First-principles data

TaAs2 [C2/m], conduction-band electrons / HSE06 + SOC / S at carrier concentration 1e+18 cm⁻³ and T = 900 K -35 μV K⁻¹ / S at carrier concentration 1e+19 cm⁻³ and T = 900 K -39 μV K⁻¹ / S at carrier concentration 1e+20 cm⁻³ and T = 900 K -73 μV K⁻¹ / S at carrier concentration 1e+21 cm⁻³ and T = 900 K -69 μV K⁻¹
PdCo5 [C2/m] / r²SCAN / shear modulus 88.1 GPa / Young modulus 230 GPa / lateral contraction ratio ν 0.31 / calculated density 9.55 g cm⁻³ / bulk modulus (K) 197 GPa / universal anisotropy factor A_U 1.5
Fe2Mn2Ti2GeSi [P-4m2] / r²SCAN / Bader volume averaged over Ti sites 10.2 Å³ / Bader volume averaged over Mn sites 12.6 Å³ / Bader volume averaged over Fe sites 13.3 Å³ / Bader volume averaged over Ge sites 17.6 Å³ / Bader volume averaged over Si sites 16.5 Å³
Cs2CdHfS4 [Fddd] / r²SCAN+rVV10 / m_h* along a 1.7 mₑ / m_h* (∥ b) 4.7 mₑ / hole eff. mass (c direction) 21 mₑ
RhCoAs [Pnma] / r²SCAN (remark: metallic, and in good metals electrons carry most of the heat) / K/G 3.23 / speed of longitudinal sound waves 5.32 km s⁻¹ / transverse elastic wave velocity v_t 2.49 km s⁻¹ / mean sound velocity v_m 2.81 km s⁻¹ / Debye characteristic temperature 356 K / κ_min 1.0 W/m·K
YGdO2H2 [R3m], temperature: 300 / Boltzmann equation in PET-OMat, on a structure that the potential relaxed and DFT didn't / Tr(κ_L)/3 at 300 K (BTE, ML interatomic potential) 15.15 W/m·K / BTE-calculated κ_latt in the direction of easiest heat flow at 300 K (ML interatomic potential) 15.82 W/m·K / lowest directional lattice thermal conductivity at 300 K from the Boltzmann transport equation with a machine-learning interatomic potential 13.82 W/m·K / MLIP-based Boltzmann-transport lattice thermal conductivity anisotropy (highest/lowest direction) at 300 K 1.14 / isotopically pure mean κ_L at 300 K (MLIP, BTE) 15.33 W/m·K / mean frequency-normalised phonon linewidth at 300 K from MLIP-based Boltzmann transport 1.59 %
AgZrY [Cmcm] / r²SCAN / yttrium 4d occupation number per atom 2.1 / yttrium 4d band centre (filled states only, Fermi level at zero) -1.66 eV / zirconium 4d occupation number per atom 3.1 / zirconium 4d band centre (filled states only, Fermi level at zero) -1.26 eV / silver 4d occupation number per atom 9.7 / silver 4d band centre (filled states only, Fermi level at zero) -5.31 eV
TcZrSb [I4/mmm] / r²SCAN / interband contribution to ε_2 at 3 eV 18 / interband contribution to ε_2 at 5 eV 12
AgPtBa6 [P-31c] / r²SCAN / density of states at the Fermi level with spin-orbit coupling 0.67 per eV per atom
AuRb3O [P6_3/mmc] / r²SCAN+rVV10 / CBM effective mass 0.64 mₑ
Sn2Te5 [C2/m] / r²SCAN / calculated density 5.63 g cm⁻³ / energy relative to the most stable decomposition products 60 meV/atom / cohesive energy E_c 2.65 eV per atom
ZrRb2TeS2 [Cmcm] / r²SCAN+rVV10 / electron effective mass along c 0.31 mₑ / m_e* along a 2.6 mₑ / electron effective mass along the b axis 6.5 mₑ
Pd3W [Fmmm] / PBEsol+DMFT / largest long-lived d-shell local moment in the paramagnetic state 0.022 μ_B / largest instantaneous d-shell magnetic moment 0.794 μ_B / quasiparticle mass renormalization 1.016
Ir3RhCa2Ge4 [P-4m2] / r²SCAN / EFG tensor eigenvalue V_zz for Ca 0.96 ×10²¹ V/m² / EFG asymmetry parameter η at the Ca site 0.26 / magnitude of e²qQ/h at the Ca site 0.950 MHz / highest zero-field quadrupole resonance frequency of the Ca nuclei 0.202 MHz / EFG asymmetry parameter η at the Rh site 0.00
C11H8ClN3O [P-1] / r²SCAN+rVV10 / atomic volume 10 Å³/atom; vs measured: volume = 10.51 Å³/atom (173 K, diffraction)
NiSBr [Pmmn] / HSE / largest magnitude of the magnetisation integrated over one Ni-centred atomic sphere 0.89 μ_B / largest magnitude of the magnetisation integrated over one S-centred atomic sphere 0.10 μ_B
CaSeO3 [P2_1/c] / r²SCAN / root-mean-square displacement of Ca along one axis at 0 K 0.049 Å / root-mean-square displacement of Se along one axis at 0 K 0.038 Å / root-mean-square displacement of O along one axis at 0 K 0.063 Å
Al3Cd2Cu3Te6Se2 [P2], hydrogen interstitial / r²SCAN, against HSE06's band edges / donor CTL below the CB minimum 0.93 eV / acceptor ionization energy 0.77 eV / distance of the deepest charge transition level from the closer band edge 0.77 eV / H⁺ interstitial formation energy at the valence band edge 0.98 eV
FeMgCa2Si4O12 [C2] / r²SCAN+U shifted to the HSE06 gap / n(0) 1.71 / optical dielectric constant 2.93 / refractive index at 589 nm 1.73 / long-wavelength birefringence 0.030 / optical birefringence at 589 nm 0.031 / V_d 60
Pb(111)/single-layer GaSe junction / r²SCAN+rVV10 / ideal work of separation (unrelaxed) 0.306 J m⁻² / interfacial separation d_int 3.49 Å / work function Φ of the contact 3.819 eV / sheet-induced vacuum level shift 0.106 eV
Hf4Ru3Cu [Pmmm] / r²SCAN / avg. Im ε_inter for λ from 800 to 2500 nm 27
WC-type MoC, valence-band holes / r²SCAN + SOC (remark: The undoped crystal's own electrons and holes change the coefficient by 10 μV/K or more up to 10²¹ per cm³ at 300 K, up to 10²¹ at 600 K and up to 10²¹ at 900 K, and the second set's often at heavier doping and lower temperature too. Those values hang on the overlap, and on giving electrons and holes the same relaxation time. r2SCAN can close a real gap. HSE06 gives these bands no gap) / S at carrier concentration 1e+18 cm⁻³ and T = 900 K 17 μV K⁻¹ / S at carrier concentration 1e+19 cm⁻³ and T = 900 K 17 μV K⁻¹ / S at carrier concentration 1e+20 cm⁻³ and T = 900 K 17 μV K⁻¹ / S at carrier concentration 1e+21 cm⁻³ and T = 900 K 18 μV K⁻¹
In2Te2Se [Cc], selenium-site vacancy / r²SCAN+rVV10 with HSE06 band edges / (-1/0) acceptor level above the valence band 1.48 eV / (-1/0) acceptor level below the conduction band 0.21 eV / (-2/-1) double acceptor level above the valence band 1.55 eV / (-2/-1) double acceptor level below the conduction band 0.14 eV
wurtzite ZnO [P6_3mc], gallium-for-zinc substitution complexed with a tin-for-zinc substitution / PBE0 / binding energy (Ga_Zn[+1] + Sn_Zn[+2] ⇌ (Ga_Zn-Sn_Zn)[+3], positive = bound) -0.81 eV
Cd0.625V0.375S [P6_3mc], configurationally random alloy / r²SCAN+rVV10 / mean absolute spin magnetic moment within V atomic spheres 2.28 μ_B
Re4NdSi2 [Pnnm] / GGA-PBEsol / plasma frequency along the a axis 1.3 eV / Drude plasma frequency along b 1.6 eV / Drude plasma energy ħω_p in the c direction 4.1 eV
Li2CsSbS4 [I-42m] / r²SCAN+rVV10 shifted to the HSE06 gap / real part of the refractive index at 589 nm with the electric field perpendicular to c 2.16 / refractive index along the c axis at 589 nm 2.15
BiTe [Fm-3m] / MS1 / enthalpy of formation -0.1 eV per atom; vs measured: BiTe (P-3m1): formation enthalpy = -34 kJ/mol (298 K, EMF of concentration cells)
AlCd2AgTe4 [I-42m] / r²SCAN / min. optical phonon freq. at Γ (imag. as negative) 32.57 cm^-1
Bi4Ca8H2O [I4/mmm] / r²SCAN+rVV10 / atomic volume 25 Å³/atom
Pd2NbTaB2 [Amm2] / r²SCAN / optical reflectivity R at 450 nm 52 % / optical reflectivity R at 550 nm 55 % / optical reflectivity R at 633 nm 54 % / optical reflectivity R at 650 nm 54 %
GaRuCoTa [F-43m] / r²SCAN / interband contribution to ε_2 at 0.5 eV 30 / interband contribution to ε_2 at 0.75 eV 20 / interband contribution to ε_2 at 1 eV 11 / interband contribution to ε_2 at 1.25 eV 12 / interband contribution to ε_2 at 1.5 eV 18 / interband contribution to ε_2 at 2 eV 16